First-principles data

r²SCAN predicts that SrPtCd [Pnma] has a principal EFG component Vzz at the Sr site of 3.13 ×10²¹ V/m², a η of the EFG at Sr of 0.01, a modulus of the strontium nuclear quadrupole coupling e²Qq/h of 23.1 MHz, a maximum strontium nuclear quadrupole resonance (NQR) frequency of 3.84 MHz, a principal EFG component Vzz at the Cd site of -3.59 ×10²¹ V/m² and a η of the EFG at Cd of 0.46.
r²SCAN predicts that AgHgPS3 [Cc, no. 9] has a ΔE_hull of 52 meV per atom, a cohesive energy of 2.80 eV atom⁻¹, a ρ of 5.45 g/cm³ and a heat of formation with spin-orbit effects included of -0.205 eV atom⁻¹.
r²SCAN gives Sr2Sn3O8 [P63mc, no. 186] an average volume per atom of 15.5 Å^3/atom.
r²SCAN predicts that Nb2FeNiSn2 [I-42d, no. 122] has an electronic part of the relative permittivity (εel) of 24.2, a lattice contribution to the permittivity ε_latt of 14.0, an optical index n of 4.92, a linear birefringence of 0.046, a sub-bandgap reflectance of 0.439 and an electronic dipole polarizability of 22.3 Å³ per formula unit.
r²SCAN predicts that La12MgCo6 [Im-3, no. 204] has a η of the EFG at Co of 0.02, a modulus of the cobalt nuclear quadrupole coupling e²Qq/h of 37.0 MHz and a maximum cobalt nuclear quadrupole resonance (NQR) frequency of 7.92 MHz.
GGA-PBEsol gives Sr2Ni4GeSi [P-3m1, no. 164] an average volume per atom of 18.3 Å^3/atom.
PET-MAD-S 1.6 (machine-learned potential) gives MgTe [Cmc21] an average volume per atom of 33.8 Å^3/atom. Measurements on MgTe (P63mc) find a volume of 32.42 Å³/atom (diffraction).
r2SCAN with HSE06 band edges gives O vacancy in Sr4Zr3TiO12 [P-1] (site 2i at 0.44 0.49 0.26, in the growth that favours it most) (remark: further charges may be stable) a formation energy ΔEf with the Fermi level at the center of the bandgap of -2.64 eV.
SevenNet-0 (machine-learned potential) gives CsKSbF6 [P3m1, no. 156] (in the unit cell of CsKBiF6) a frequency of the lowest Γ-point optical mode (negative values denote imaginary frequencies) of -42.42 cm-1.
r²SCAN predicts that Y2MgN [P63/mmc, no. 194] has a 400–700 nm absorption cross section per volume of a sphere in water in the small-particle limit of 37 μm²/μm³ and a 700–1350 nm absorption cross section per volume of a sphere in water in the small-particle limit of 5.2 μm²/μm³.
r2SCAN+rVV10 shifted to the HSE06 gap predicts that Cu(C4H4N2)(SCN) [P21, no. 4] has a refractive index n (λ → ∞) of 1.99, an electronic part of the relative permittivity (εel) of 3.96, an index of refraction at 589 nm of 2.09, a double refraction at long wavelengths of 0.533, a refractive-index anisotropy at 589 nm of 0.610 and a direct absorption onset at α = 1 μm⁻¹ of 2.54 eV.
r2SCAN and r2SCAN+rVV10 gives SrYAgSe3 [Cmcm, no. 63] a highest polar longitudinal optical phonon frequency of 221 cm-1.
r²SCAN predicts that InNb2O6 [C2/m, no. 12] has an average volume per atom of 13.5 Å^3/atom.
r2SCAN+rVV10 with HSE06 band edges predicts that the monoclinic Cu2GeS3(010)/cubic InSb(110) heterojunction has a valence band lineup (Cu2GeS3 measured from InSb) of -0.48 eV and a conduction band lineup (Cu2GeS3 measured from InSb) of 0.66 eV.
r2SCAN shifted to the HSE06 gap gives CeMgN2 [Pnma, no. 62] a calculated absorption onset energy minus bandgap of 0.12 eV, a direct absorption onset at α = 10 μm⁻¹ of 1.95 eV, a direct absorption coefficient at 589 nm of 20 per μm and a maximum theoretical PV efficiency for a 0.5-micrometer-thick absorber (direct absorption only) of 27.9 %.
HSE06 gives WMo2Te2S4 [P3m1] a calculated bandgap of 0.00 eV.
r2SCAN+U gives Li2Mn3F8 [P-1, no. 2] a ΔE_hull of 22 meV per atom and a ρ of 3.62 g/cm³.
r²SCAN predicts that Pb3P4O13 [P-1, no. 2] has a B0 of 59 GPa.
PET-OMat-S (machine-learned potential) gives TiMoAs2 [Pmc21] an average volume per atom of 16.8 Å^3/atom.
r2SCAN+rVV10 gives AlF3(01−12) covered by W(110) (remark: this method failed a lab check: a work of adhesion's change between two substrates) an interfacial work of separation of 0.59 J/m2, an adhesion work (no more than twice the surface energy of the metal) of 0.59 J/m2 and an equilibrium wetting angle θeq of 148 degrees.
r2SCAN+rVV10 predicts that Pd2CrO6 [P-1] has an electron effective mass at 7° from the a axis of 2.3 m_e, an electron effective mass at 6° from [011] of 4.8 m_e and an electron effective mass at 10° from [1−11] of 22 m_e.
r²SCAN predicts that Ru2AuAl3 [P4/mmm, no. 123] has a formation energy of -0.69 eV atom⁻¹.
HSE06+SOC gives electrons in Ba6OSe3S2 [C2/m] a peak thermoelectric power factor per relaxation time at 600 K of 28 ×10¹⁰ W/(m K² s) and a peak thermoelectric power factor per relaxation time at 900 K of 49 ×10¹⁰ W/(m K² s).
HSE06 predicts that TlAlCr2O8 [C2/m, no. 12] has a calculated minimum direct band gap of 3.63 eV, a calculated SOC-corrected band gap of 3.50 eV and a calculated smallest direct gap including spin–orbit coupling (SOC) of 3.62 eV.
r²SCAN gives MnFe6Al3 [P21/m, no. 11] a highest magnetic moment on any atom of 3.26 Bohr magnetons, a net magnetization of 1.65 T, a magnitude of the spin polarization at the Fermi level of 21 % and an energetic preference for ferromagnetism over the lowest-lying alternative ordering of 26 meV per magnetic atom.
r2SCAN+rVV10 gives amorphous 80HfO2-20TiO2 (mol%) (remark: a learned potential made the glass) a harmonic lattice specific heat CV at 100 K of 0.126 kJ/(kg K), a harmonic lattice specific heat CV at 150 K of 0.189 kJ/(kg K), a harmonic lattice specific heat CV at 200 K of 0.240 kJ/(kg K), a harmonic lattice specific heat CV at 250 K of 0.278 kJ/(kg K), a harmonic lattice specific heat CV at room temperature of 0.305 kJ/(kg K) and a harmonic lattice specific heat CV at 400 K of 0.341 kJ/(kg K).
r²SCAN predicts that Na2Ga2O2SeS [Pm, no. 6] has a ΔE(VB1–VB2) of 0.16 eV.
r²SCAN gives Sr2AgZnN [P21/m, no. 11] a free-carrier plasma frequency of 2.65 eV, a vF,rms of 4.33 ×10⁵ m/s, a product of electrical resistivity ρ and carrier mean free path λ of 33.3 ×10⁻¹⁶ Ω m², a ħω_p,min of 1.44 eV, a maximum plasma energy ħω_p of 3.83 eV and a ρλ along the most favorable axis of 17.9 ×10⁻¹⁶ Ω m².
r²SCAN predicts that a neutral O vacancy (Vac_O) in zircon-type yttrium orthovanadate (under oxygen-rich conditions) has an E_form of 5.69 eV.
LDA gives scacchite (manganese dichloride) [R-3m, no. 166] (remark: in its own antiferromagnetic order) a net magnetic moment μ of 0.00 μB/atom.
HSE06 gives C10H10Cu2O12 [P21/c] a largest unsigned sphere-projected magnetic moment among copper sites of 0.79 Bohr magnetons.
r²SCAN gives the (10-11) face of Nb2Zn3Al [R-3m, no. 166] (outermost layer Nb, subsurface Zn and, on the other side, outermost layer Zn2Al, subsurface Nb) a mean surface energy γ of 2.09 J/m2 and a directionally averaged mean tensile surface stress f of 2.0 N/m.